Calculated properties

Task: estimate the a Pourbaix diagram (r²SCAN, with tabulated energies of ions and oxides) result for MnAg24Sb7O32 (No. 5) (pH: 7).
Answer: Pourbaix decomposition energy at pH 7 and 1.23 V 0.11 eV atom⁻¹, fraction of non-O, non-H atoms dissolved or released as gas at pH 7 and 1.23 V 97 % and volume of oxygen-bearing solid decomposition products relative to the original volume at 1.23 V and pH 7 0.0